Task: estimate the r2SCAN result for HfZr2Ni2Pd2As4 (space group Pm).
Answer: maximum ρλ over the transport axes 188 ×10⁻¹⁶ Ω m²

Q: What does HSE06 give for a V_Ge center in Ge7Si9 (space group Pm) (site 1a: 0.63 0 0.63) (remark: further charges may be stable)?
A: The (−/0) thermodynamic transition level above the valence band edge is 0.51 eV, the (−/0) thermodynamic transition level below the conduction band edge is 0.48 eV and the (2−/−) thermodynamic transition level above the valence band edge is 0.80 eV.

Q: What does r2SCAN give for the (10-11) surface of Sc2AsS (space group P6_3/mmc)?
A: The surface energy is 1.11 J/m2.

Q: What does r²SCAN+SOC give for electrons in K4PdP2S8 (space group P-1)?
A: The S (900 K, doping 1e+18 cm⁻³) is -714 uV/K, the S (900 K, doping 1e+19 cm⁻³) is -516 uV/K, the S (900 K, doping 1e+20 cm⁻³) is -316 uV/K and the S (900 K, doping 1e+21 cm⁻³) is -107 uV/K.

Q: What does r2SCAN give for CaTiTeO6 (space group P-31c)?
A: The magnitude of the O quadrupole coupling constant is 5.65 MHz and the highest-frequency O NQR line is 1.67 MHz.

Q: What does HSE06+SOC give for free holes in β-vanadia (space group P2_1/m)?
A: The S (300 K, doping 1e+18 cm⁻³) is 712 uV/K, the S (300 K, doping 1e+19 cm⁻³) is 514 uV/K, the S (300 K, doping 1e+20 cm⁻³) is 320 uV/K and the S (300 K, doping 1e+21 cm⁻³) is 149 uV/K.

Task: estimate the r²SCAN+rVV10 result for arsenic dioxide (space group Pnma).
Answer: frequency-pressure slope of the highest phonon mode -0.1 cm-1/GPa, Grueneisen coefficient of the highest-lying vibrational mode 0.00, min. Grüneisen γ (modes ≥ 50 cm-1) -0.04 and bulk modulus (K) 36 GPa

Q: What does PBEsol give for La2NSF (space group C2/m) (remark: doubtful)?
A: The mh* (harmonic average over directions) is 1.717 m₀.

Q: What does r²SCAN+SOC give for holes in BaTi2O5 (space group C2/m)?
A: The S (300 K, doping 1e+18 cm⁻³) is 663 uV/K, the S (300 K, doping 1e+19 cm⁻³) is 465 uV/K, the S (300 K, doping 1e+20 cm⁻³) is 267 uV/K and the S (300 K, doping 1e+21 cm⁻³) is 76 uV/K.

Task: estimate the r²SCAN+rVV10 result for Na4Y3BiTe8 (space group R-3m).
Answer: heat of formation -1.34 eV per atom

Task: estimate the r²SCAN+rVV10 with HSE06 band edges result for the cubic C(100)/2H delafossite AgAlO2(11-20) heterointerface.
Answer: VBM of C relative to AgAlO2 0.91 eV and CBM of C relative to AgAlO2 3.34 eV

Q: What does r2SCAN give for Cd5(BO3)3F (space group Cm) (remark: signs depend on the cell's orientation)?
A: The electrooptic constant r13 is 2.38 pm/V, the electrooptic constant r11 is 1.89 pm/V, the electrooptic constant r33 is 1.46 pm/V, the electrooptic constant r42 is -1.17 pm/V, the electrooptic constant r31 is 0.96 pm/V and the electrooptic constant r21 is -0.87 pm/V.

Q: What does r2SCAN give for LiMgPdF6 (space group P4_2nm)?
A: The local magnetic moment on Pd is 0.62 Bohr magnetons.

Task: estimate the LDA result for GeBr4 (space group I-42m) (at 1.5 GPa).
Answer: V/N 27.8 Å3/atom
Experimentally, GeBr4 (P21/c) at ambient pressure has a volume of 34.68 Å³/atom (93 K, diffraction).

Task: estimate the r²SCAN+rVV10 result for the (110) surface of zirconium germanate (space group I4_1/amd) (7.1 Å thin film).
Answer: surface ionization potential 8.00 eV

Q: What does r2SCAN give for VW6Mo5 (space group Immm)?
A: The plasma frequency ωp is 6.24 eV, the RMS Fermi velocity is 7.30 ×10⁵ m/s, the λ × ρ0 is 9.93 ×10⁻¹⁶ Ω m², the minimum plasma frequency is 5.98 eV, the max. plasma freq. is 6.45 eV and the ρ0λ along the best axis is 9.49 ×10⁻¹⁶ Ω m².